Computed values

[DFT-PBEsol] LaNi2Ge2 (space group I4/mmm): lowest ω_opt(Γ) (< 0 if imaginary) = 25.19 cm⁻¹
[DFT-PBEsol] TaSiC2 (space group P-4m2): lowest ω_opt(Γ) (< 0 if imaginary) = 186.4 cm⁻¹
[EAM (force field)] MoWAl6 (space group P4/mmm) (remark: doubtful: it relaxed to a cell whose proportions differ from the given one's by over 8%): lowest ω_opt(Γ) (< 0 if imaginary) = 74.07 cm⁻¹
[PET-MAD-S 1.6 (machine-learned potential)] RuCu (space group P-6m2): lowest ω_opt(Γ) (< 0 if imaginary) = 118.3 cm⁻¹
[DFT-r2SCAN] ZrWC (space group P3m1): lowest ω_opt(Γ) (< 0 if imaginary) = 134.0 cm⁻¹
[PET-OMat-S (machine-learned potential)] HfMoN2 (space group P-6m2): lowest ω_opt(Γ) (< 0 if imaginary) = 122.9 cm⁻¹
[GFN1-xTB (tight binding)] Sn2GeSi (space group P-4m2): lowest ω_opt(Γ) (< 0 if imaginary) = 19.29 cm⁻¹
[PET-OMat-S (machine-learned potential)] WPtSi (space group F-43m): lowest ω_opt(Γ) (< 0 if imaginary) = 160.3 cm⁻¹
[DFT-PBEsol] AlBAs2 (space group P-4m2), pressurized to 6 GPa: lowest ω_opt(Γ) (< 0 if imaginary) = 105.7 cm⁻¹, lattice thermal conductivity (κ_xx + κ_yy + κ_zz)/3 at room temperature = 81.24 W/(m K), κ_ph(300 K) perpendicular to the c axis = 90.43 W/(m K), lattice thermal conductivity in the c direction at room temperature = 62.84 W/(m K), κ_l,avg (300 K, no isotope scattering) = 82.25 W/(m K)
[DFT-PBEsol] cubic scandium nitride, biaxially strained by +0.75% in the (001) plane: lowest ω_opt(Γ) (< 0 if imaginary) = 278.0 cm⁻¹
[DFT-r2SCAN] TaNbC (space group P3m1): lowest ω_opt(Γ) (< 0 if imaginary) = 142.2 cm⁻¹
[DFT-PBE] L12 PtFe3 (space group Pm-3m): lowest ω_opt(Γ) (< 0 if imaginary) = 127.2 cm⁻¹
[DFT-PBEsol] TiTaCu2 (space group Pmmm): lowest ω_opt(Γ) (< 0 if imaginary) = 107.7 cm⁻¹, e-ph coupling constant = 0.667, electron mean free path (EMFP) at room temperature = 3.773 nm
[SevenNet-0 (machine-learned potential)] merenskyite (palladium ditelluride), +1.6% (0001) biaxial strain, out-of-plane dimension fixed: lowest ω_opt(Γ) (< 0 if imaginary) = 54.35 cm⁻¹
[DFT-PBEsol] potassium lanthanum sulfide (space group R-3m), biaxially strained by +4.5% in the (0001) plane: lowest ω_opt(Γ) (< 0 if imaginary) = 89.74 cm⁻¹, lattice thermal conductivity (κ_xx + κ_yy + κ_zz)/3 at room temperature = 2.328 W/(m K), κ_ph(300 K) perpendicular to the c axis = 2.837 W/(m K), lattice thermal conductivity in the c direction at room temperature = 1.310 W/(m K), κ_l,avg (300 K, no isotope scattering) = 2.335 W/(m K)
[DFT-r2SCAN] ordered Zr0.5Hf0.5NbN2 (space group P-6m2): lowest ω_opt(Γ) (< 0 if imaginary) = 85.41 cm⁻¹
[PBE+D3(BJ)] HfSnS2Se2 (space group P2/m), biaxially strained by -1.5% in the (100) plane: lowest ω_opt(Γ) (< 0 if imaginary) = 41.00 cm⁻¹
[MACE-MPA-0 (machine-learned potential)] InAlO3 (space group R3m): lowest ω_opt(Γ) (< 0 if imaginary) = 175.8 cm⁻¹
[DFT-PBEsol] TlYS2 (space group R-3m): lowest ω_opt(Γ) (< 0 if imaginary) = 50.80 cm⁻¹, lattice thermal conductivity (κ_xx + κ_yy + κ_zz)/3 at room temperature = 2.173 W/(m K), κ_ph(300 K) perpendicular to the c axis = 2.482 W/(m K), lattice thermal conductivity in the c direction at room temperature = 1.553 W/(m K), κ_l,avg (300 K, no isotope scattering) = 2.180 W/(m K)
[DFT-PBEsol] 4H-zinc sulfide (space group P63mc), initial space group P63mc: lowest ω_opt(Γ) (< 0 if imaginary) = 55.41 cm⁻¹, mean clamped-ion dielectric constant = 6.062, static refractive index n(0) averaged over directions = 2.462, birefringence n_∥ − n_⊥ relative to the optic axis = 0.013 [expt.: ZnS (F-43m): electronic permittivity = 5.13; ZnS (wurtzite, P63mc): size of the birefringence = 0.02; ZnS (β, F-43m): refractive index = 2.36 (single crystal, at 600 nm)]
[PET-MAD-S 1.6+D3(BJ) (machine-learned potential)] TlGa3AlSb5 (space group R3m): lowest ω_opt(Γ) (< 0 if imaginary) = 23.30 cm⁻¹
[DFT-PBEsol] ordered Ta0.5Nb0.5N (space group P-6m2): lowest ω_opt(Γ) (< 0 if imaginary) = 183.5 cm⁻¹
[DFT-PBEsol] β-lead dioxide, pressurized to 3 GPa: lowest ω_opt(Γ) (< 0 if imaginary) = -58.37 cm⁻¹
[DFT-PBEsol] TaWAl4 (space group P4/mmm): lowest ω_opt(Γ) (< 0 if imaginary) = 105.1 cm⁻¹